First-principles data

## pyrite-type ZnO₂
HSE06 hybrid DFT results
computed band gap Eg: 4.40 eV
lab value: ZnO2 (Pa-3): band gap 4.6 eV (nanostructure, optical absorption)

## triclinic Bi₈Al₂CrSi₉O₃₆ (P1, #1)
G0W0 with spin-orbit coupling results
computed band gap Eg: 2.67 eV

## rhombohedral ordered In₀.₇₅Ga₀.₂₅Se (R3m, #160), +3% biaxial strain in the (0001) plane, other dimensions held
GW (G₀W₀@r2SCAN) results
computed band gap Eg: 0.75 eV

## trigonal Zn₂Ge₃O₈ (P-3, #147)
r2SCAN meta-GGA results
computed band gap Eg: 2.84 eV

## tetragonal TlPd₅As (P4/mmm, #123), on the lattice of CdPd5As
HSE06 hybrid DFT results
computed band gap Eg: 0.00 eV

## rhombohedral InSnBi (R3m, #160)
HSE06 hybrid DFT results
computed band gap Eg: 0.00 eV

## rhombohedral KCa₄P₂Br₃ (R-3m, #166)
HSE06 hybrid DFT results
computed band gap Eg: 2.47 eV

## monoclinic MoNSeO₇ (P2₁/c, #14)
r2SCAN+rVV10 results
computed band gap Eg: 2.66 eV